Simulation summary

| formula | symmetry | system | expt. | functional | cell volume per atom [Å³/atom] |
|---|---|---|---|---|---|
| tetragonal Mn4YBaP4 | P4/mmm | - | - | DFT (r2SCAN) | 18 |
| K5V10O4F17 | Cmmm | - | - | r2SCAN+U | 13 |
| alpha-AuTi3 | Pm-3m | - | volume = 17.83 Å³/atom (diffraction) | DFT-PBE | 17 |
| rhombohedral Sm3CaH6 | R-3m | - | - | DFT-PBE | 16 |
| cubic AlGaNi | F-43m | - | - | DFT (r2SCAN) | 15 |
| cubic CdLi2Si | F-43m | - | - | DFT (r2SCAN) | 16 |
| γ-Ag10Te4Br3 | - | - | volume = 24.45 Å³/atom (293 K, diffraction) | DFT (r2SCAN) | 25 |
| ZrSiC2 | R3m | at 10 GPa | - | DFT-PBEsol | 12 |
| rhombohedral Bi2AuI | R-3m | ISPIN = 1 | - | DFT (r2SCAN) | 33 |
| ScGaN2 | R-3m | - | - | PET-OMat-S (machine-learned potential) | 11 |
| sederholmite (NiSe) | - | - | volume = 15.55 Å³/atom (diffraction) | DFT-PBE | 16 |
| Ba2SrIrO6 | Fm-3m | - | Ba2SrIrO6 (R-3m): volume = 15.63 Å³/atom (298 K, diffraction) | DFT (r2SCAN) | 16 |
| RbAgI3 | P21/c | - | - | DFT (r2SCAN) | 40 |
| CaC2-I | - | uniaxial strain ∥ [110]: +0.5% | unstrained CaC2 (P-1): volume = 16.32 Å³/atom (diffraction) | PET-OMAD-S (machine-learned potential) | 15 |
| monoclinic Li3ClF6 | Cm | - | - | hybrid DFT (HSE06) | 11 |
| trigonal Nb2O | P-31m | - | - | DFT (r2SCAN) | 14 |
| triclinic Pb3Rb4P4S15 | P1 | - | - | DFT (r2SCAN) | 28 |
| cubic Hg3AsO4Br | P213 | - | volume = 16.83 Å³/atom (diffraction) | DFT (r2SCAN) | 17 |
| trigonal WZrN | P3m1 | - | - | PET-OMat-S (machine-learned potential) | 14 |
| trigonal Ca2SrAs2 | P-3m1 | - | - | DFT (r2SCAN) | 31 |
| trigonal TiBr2 | P-3m1 | - | - | r2SCAN+U+rVV10 | 27 |
| tetragonal VTiZr2Sb2 | P-4m2 | - | - | DFT (r2SCAN) | 20 |
| trigonal GdIBr | P-3m1 | - | - | r2SCAN+rVV10 | 33 |
| orthorhombic PtPdGd | Pnma | - | - | DFT (r2SCAN) | 20 |